DFT results

Calculations on Nb5Se2S2 (C2/m) with DFT-r2SCAN yield an unscreened Drude ħω_p of 3.24 eV, a lowest of the three principal unscreened plasma energies of 2.81 eV, a lowest plasmon energy ħω_pl of 21.89 eV, an opaque-surface solar absorptance α_sol of 44 %, a T_lum (film thickness 10 nm) of 25 % and a width of the energy range where the principal components of Re ε differ in sign of 0.00 eV.

With HSE06+D3, we obtain for orpiment (As2S3) (P21/c) a lattice parameter along the a axis of 4.104 Å, a b-axis length of 9.326 Å, a c of 12.071 Å and a beta of 109.42 degrees. Measurements on it find a = 4.263, b = 9.606, c = 12.184 Å (monoclinic alpha (orpiment), 300 K, P21/c setting, synchrotron powder XRD, on the paper's own axes).